Q: What does r2SCAN+U, with Eu²⁺ and U = 5 eV give for EuNi3Cu2 (P6/mmm)?
A: The position of the lowest empty 4f level by r2SCAN+U is 8.8 eV and the position of the highest filled 4f level by r2SCAN+U is -0.8 eV.

Q: What does r2SCAN+rVV10 give for GeCl2 (germanium dichloride) (P-3m1)?
A: The volume is 25.3 Å³/atom.

Task: estimate the r2SCANh result for SrCaZnN2 (I4mm).
Answer: computed band gap 1.75 eV

Task: estimate the DFT (r2SCAN) result for ordered CoGe0.5Si0.5 (P21).
Answer: spin polarisation of the current, negative for the minority spin 0.0 %, lowest plasma frequency of any direction 0.91 eV, highest plasma frequency of any direction 0.95 eV, resistivity times mean free path 94.2 10⁻¹⁶ Ω m², resistivity times mean free path, along the best axis 88.2 10⁻¹⁶ Ω m² and resistivity times mean free path, along the worst axis 101.7 10⁻¹⁶ Ω m²

Q: What does r2SCAN+U+rVV10 give for TlMoCl6 (R-3)?
A: The formation energy is -1.03 eV/atom.

Task: estimate the r2SCAN+rVV10 result for Ga3IrSe3 (R3m).
Answer: bulk modulus 90 GPa

In experiments on InP (F-43m), the volume is 25.27 Å³/atom (diffraction).
Task: estimate the RPBE+D3 result for zinc-blende indium phosphide (F-43m).
Answer: volume 26.1 Å³/atom

Q: What does r2SCAN+U+rVV10 give for FeBr2Cl (C2/c)?
A: The volume is 24.1 Å³/atom.

Task: estimate the DFT (r2SCAN) result for NiZrSe2 (P21/m).
Answer: density 6.48 g/cm³, cohesive energy 4.96 eV/atom and states at Fermi level 0.089 per eV per atom

Task: estimate the DFT (PBE) result for NiSnSe (Pca21).
Answer: density 7.47 g/cm³, energy above competing phases 6 meV/atom, cohesive energy 3.85 eV/atom and states at Fermi level 0.21 per eV per atom

Q: What does r2SCAN+rVV10 give for Mn2TiS6 (P-3m1)?
A: The density is 3.47 g/cm³, the energy above competing phases is -1 meV/atom and the cohesive energy is 4.40 eV/atom.

Q: What does DFT (r2SCAN) give for CaReO3 (Pnma)?
A: The computed least direct gap is 1.44 eV.

Q: What does DFT (LDA) give for Hf2TiC3 (P-3m1)?
A: The lowest optical phonon at the zone centre (negative if imaginary) is 128.9 cm⁻¹.

Task: estimate the DFT (PBE) result for MgGeN2 (magnesium germanium nitride) (P3m1) (under uniaxial strain of -0.8% in the [0001] direction) (remark: doubtful).
Answer: shortest distance from Ge to its first shell of neighbours 1.784 Å and longest distance from Ge to its first shell of neighbours 1.784 Å

Task: estimate the the RPA on formation and cohesion (on PBEsol's orbitals) result for Li4Ca3Si2N6 (C2/m).
Answer: formation energy by the RPA -1.06 eV per atom and cohesive energy by the RPA 4.26 eV per atom

When unstrained SiC (4H, P63mc) is measured, the thermal conductivity is 490 W/(m K) (298 K, high purity) and the thermal conductivity is 345 W/(m K) (single crystal, along c, 300 K, semi-insulating). When unstrained SiC (6H, P63mc) is measured, the thermal conductivity is 490 W/(m K) (single crystal, in the basal plane, 300 K, high purity).
Q: What does DFT (PBEsol) give for SiC (P3m1) (+1% uniaxial strain along [1-100])?
A: The lowest optical phonon at the zone centre (negative if imaginary) is 173.5 cm⁻¹, the mean lattice thermal conductivity at 300 K is 283.9 W/(m K), the lattice thermal conductivity across the c axis at 300 K is 326.0 W/(m K), the lattice thermal conductivity along the c axis at 300 K is 199.6 W/(m K) and the mean lattice thermal conductivity at 300 K with a single isotope of each element is 317.3 W/(m K).

Task: estimate the DFT (PBE) result for LiSrSb (P-62m).
Answer: density 4.19 g/cm³, energy above competing phases 27 meV/atom and cohesive energy 2.91 eV/atom

Task: estimate the r2SCAN+rVV10 result for NaLi4InO4 (C2/m).
Answer: magnetic moment 0.00 μB/atom

Experimentally, TlSbS2 (weissbergite, P-1) has a density of 5.79 g/cm³.
Q: What does DFT (PBE) give for TlSbS2 (thallium antimony sulfide) (P21/m)?
A: The density is 5.87 g/cm³, the energy above competing phases is 12 meV/atom and the cohesive energy is 3.04 eV/atom.

Task: estimate the r2SCAN+U+rVV10 result for NiInCl3 (Pm-3m).
Answer: largest atomic moment 1.63 μB, magnetisation 0.00 T and lead of parallel spins over the best other order -146 meV per magnetic atom

Q: What does hybrid DFT (HSE06) give for cubic lead magnesium tungstate?
A: The computed band gap is 3.52 eV.

In experiments on Zn (P63/mmc), the bulk modulus is 59.8 GPa (hcp).
Q: What does DFT (PBEsol) give for hcp zinc?
A: The bulk modulus is 82 GPa.

Task: estimate the DFT (r2SCAN) result for CaNi3Cu2 (P6/mmm) (remark: the magnetic order is undecided).
Answer: largest atomic moment 0.23 μB, magnetisation 0.08 T, size of the spin polarisation at Fermi level 43 % and lead of parallel spins over the best other order 0.0 meV per magnetic atom

Task: estimate the GLLB-SC result for PbCd5S2Se4 (Cm) (under uniaxial strain of -1.5% in the [010] direction) (remark: doubtful).
Answer: hole mass (harmonic mean over directions) 0.976 m_e

Q: What does DFT (PBEsol) give for BeHg3S4 (P-43m) (remark: doubtful)?
A: The mean electronic relative permittivity is 10.31 and the long-wavelength refractive index (mean over directions) is 3.211.

Q: What does DFT (r2SCAN) give for KUTaO6 (F-43m)?
A: The density is 6.84 g/cm³, the energy above competing phases is 55 meV/atom and the cohesive energy is 6.51 eV/atom.

Experimentally, Ca3Ir4Si4 (I-43m) has a volume of 18.55 Å³/atom (diffraction).
Q: What does DFT (r2SCAN) give for Ca3Ir4Si4 (I-43m)?
A: The volume is 18.6 Å³/atom.

Q: What does PBEsol+DMFT at 600 K give for Sr2CrRuO6 (R-3) (double counting: following, kelvin: 600)?
A: The magnetic ions' share of the states at the poorer edge of the gap by DMFT, taken as 0 if there is no gap or a wide band sets it is 36 %.

Task: estimate the DFT (r2SCAN) result for H5O2F (C2).
Answer: formation energy -1.21 eV/atom

Q: What does DFT (r2SCAN) give for MnPtZn (Pnma)?
A: The computed band gap is 0.00 eV.

Task: estimate the DFT (r2SCAN) result for MgPdIn (Pnma).
Answer: volume 18.6 Å³/atom

Q: What does hybrid DFT (HSE06) give for Hg2AsCl (Pmma)?
A: The computed least direct gap is 1.03 eV.